{"formula": "CaMnOS", "sg": "Cmc21", "case": "neutral H interstitial, 32-atom cell", "xc": "BEEF-vdW", "remark": "not the ground state", "theoretical widest band gap in the vicinity of the Fermi level [eV]": 0.863, "theoretical E_gap (HOMO-LUMO) [eV]": 0.863}
{"formula": "monoclinic dibarium germanate", "sg": "P2₁/m", "case": "neutral point defect v_Ba (6-fold site), 28-atom cell", "xc": "HSE06", "theoretical widest band gap in the vicinity of the Fermi level [eV]": 5.130, "theoretical E_gap (HOMO-LUMO) [eV]": 5.130}
{"formula": "MgLa3AlS7", "sg": "P63", "case": "Se substituting for S (site 3 of 3), 1 in 14", "xc": "GAM", "theoretical widest band gap in the vicinity of the Fermi level [eV]": 1.806, "theoretical E_gap (HOMO-LUMO) [eV]": 1.806}
{"formula": "monoclinic BiGa₈Se₇", "sg": "C2/m", "case": "close pair", "xc": "r²SCAN0", "remark": "doubtful", "theoretical widest band gap in the vicinity of the Fermi level [eV]": 1.232}
{"formula": "double perovskite CoCa₂TeO₆", "case": "neutral point defect v_O (site 3 of 3), 40-atom cell", "xc": "HSE06", "theoretical widest band gap in the vicinity of the Fermi level [eV]": 2.862, "theoretical E_gap (HOMO-LUMO) [eV]": 2.862, "total spin magnetic moment of the cell [μB]": 12, "maximum local spin moment [μB]": 2.707}
{"formula": "orthorhombic Al₃GaSb₄", "sg": "Pmm2", "xc": "LDA", "theoretical widest band gap in the vicinity of the Fermi level [eV]": 0.705, "theoretical E_gap (HOMO-LUMO) [eV]": 0.705}
{"formula": "monoclinic Na₂GeSe₃", "sg": "P2₁/c", "case": "point defect As_Se (site 2 of 3), 1 in 24", "xc": "r²SCAN+rVV10", "remark": "doubtful", "theoretical widest band gap in the vicinity of the Fermi level [eV]": 0.885, "measured": "undoped Na2GeSe3 (P21/c): band gap = 2.6 eV (absorption edge in optical transmission)"}
{"formula": "monoclinic CaSr₂BaSe₄", "sg": "P2/m", "case": "point defect Te_Se (next to 2 Ba, 1 Ca and 3 Sr), 1 in 16", "xc": "DD-RSH-CAM", "theoretical widest band gap in the vicinity of the Fermi level [eV]": 3.491, "theoretical E_gap (HOMO-LUMO) [eV]": 3.491}
{"formula": "orthorhombic HgCd₃Se₂Te₂", "sg": "Amm2", "case": "point defect Sb_Te, 1 in 8", "xc": "r2SCAN", "theoretical widest band gap in the vicinity of the Fermi level [eV]": 0.225, "theoretical E_gap (HOMO-LUMO) [eV]": 0.000}
{"formula": "rhombohedral BiAlO3", "sg": "R3c", "case": "Cu substituting for Bi, 1 in 8", "xc": "HSE06", "theoretical widest band gap in the vicinity of the Fermi level [eV]": 2.348, "theoretical E_gap (HOMO-LUMO) [eV]": 1.228, "total spin magnetic moment of the cell [μB]": 2, "maximum local spin moment [μB]": 0.880}
{"formula": "rhombohedral K₂H₆SnO₆", "sg": "R3̄", "xc": "HSE06", "theoretical widest band gap in the vicinity of the Fermi level [eV]": 5.704, "theoretical E_gap (HOMO-LUMO) [eV]": 5.704}
{"formula": "magnesium metasilicate ilmenite", "case": "point defect Fe_Si, 12.5% Fe", "xc": "HSE06", "remark": "doubtful: the result may owe much to the strain of another method's geometry", "theoretical widest band gap in the vicinity of the Fermi level [eV]": 3.402, "theoretical E_gap (HOMO-LUMO) [eV]": 3.402, "measured": "undoped MgSiO3 (enstatite, Pbca): band gap = 8.8 eV (300 K, normal-incidence specular reflectance)"}
{"formula": "orthorhombic zinc gallium oxide", "sg": "Imma", "xc": "HSE06", "theoretical widest band gap in the vicinity of the Fermi level [eV]": 3.375, "theoretical E_gap (HOMO-LUMO) [eV]": 3.375}
{"formula": "monoclinic Cd₂Ba₂Sb₃", "sg": "C2/m", "case": "point defect Ag_Cd (site 1 of 2), 25% Ag", "xc": "HSE06", "theoretical widest band gap in the vicinity of the Fermi level [eV]": 0.289, "theoretical E_gap (HOMO-LUMO) [eV]": 0.000}
{"formula": "monoclinic PbC₂N₂S₂", "sg": "C2/c", "case": "neutral point defect N_S, 28-atom cell", "xc": "HISS", "remark": "doubtful", "theoretical widest band gap in the vicinity of the Fermi level [eV]": 2.208}
{"formula": "Cs3H2Br", "sg": "P-3m1", "case": "Rb substituting for Cs (next to 6 H), 1 in 12", "xc": "PBEsol", "theoretical widest band gap in the vicinity of the Fermi level [eV]": 2.518, "theoretical E_gap (HOMO-LUMO) [eV]": 2.518}
{"formula": "brownmillerite-type C2A", "case": "point defect Ag_Ca, 1 in 8", "xc": "DD-r²SCANH", "theoretical widest band gap in the vicinity of the Fermi level [eV]": 3.449, "theoretical E_gap (HOMO-LUMO) [eV]": 3.135, "total spin magnetic moment of the cell [μB]": 1, "maximum local spin moment [μB]": 0.470}
{"formula": "BaMgSiS4", "sg": "P21/m", "case": "Al substituting for Mg, 1 in 4", "xc": "DD-r²SCANH", "remark": "doubtful", "theoretical widest band gap in the vicinity of the Fermi level [eV]": 1.958}
{"formula": "monoclinic MgSr₂TeO₆", "sg": "C2/m", "case": "point defect Lu_Sr, 1 in 6", "xc": "HSE06", "theoretical widest band gap in the vicinity of the Fermi level [eV]": 3.421, "theoretical E_gap (HOMO-LUMO) [eV]": 0.000}
{"formula": "Pb3O4", "sg": "P42/mbc", "case": "Cr substituting for Pb (6-fold site), 1 in 12", "xc": "DD-RSH-CAM", "remark": "doubtful", "theoretical widest band gap in the vicinity of the Fermi level [eV]": 2.349, "measured": "undoped Pb3O4 (P42/mbc): band gap = 2.1 eV (diffuse reflectance spectroscopy)"}
{"formula": "rhombohedral BiZn₂ScO₆", "sg": "R3", "case": "neutral point defect v_Sc, 40-atom cell", "xc": "r²SCAN50", "remark": "doubtful", "theoretical widest band gap in the vicinity of the Fermi level [eV]": 3.976}
{"formula": "InGa3TeSe3", "sg": "P3m1", "xc": "DD-RSH-CAM", "theoretical widest band gap in the vicinity of the Fermi level [eV]": 1.441, "theoretical E_gap (HOMO-LUMO) [eV]": 1.441}
{"formula": "rhombohedral TaBi₂NaO₆", "sg": "R3", "case": "neutral point defect v_Ta, 40-atom cell", "xc": "LDA", "theoretical widest band gap in the vicinity of the Fermi level [eV]": 2.022, "theoretical E_gap (HOMO-LUMO) [eV]": 0.000}
{"formula": "orthorhombic TiAlScO₅", "sg": "Cmc2₁", "case": "point defect N_O (site 4 of 5), 1 in 30", "xc": "HSE06", "theoretical widest band gap in the vicinity of the Fermi level [eV]": 2.285, "theoretical E_gap (HOMO-LUMO) [eV]": 2.285, "total spin magnetic moment of the cell [μB]": 1, "maximum local spin moment [μB]": 0.673}